Computed values

Formula & Functional & Result & measured \\
\hline
orthorhombic FeB$_{4}$ & OFR2 & volume 7.1 Å³/atom & volume = 7.28 Å³/atom (diffraction) \\
Pm-3m Ti3AlC(100) on P63/mmc Ru(10-10) & r2SCAN+rVV10 & work of separation 5.11 J/m²; shortest distance across 1.99 Å; contact potential -0.436 eV & - \\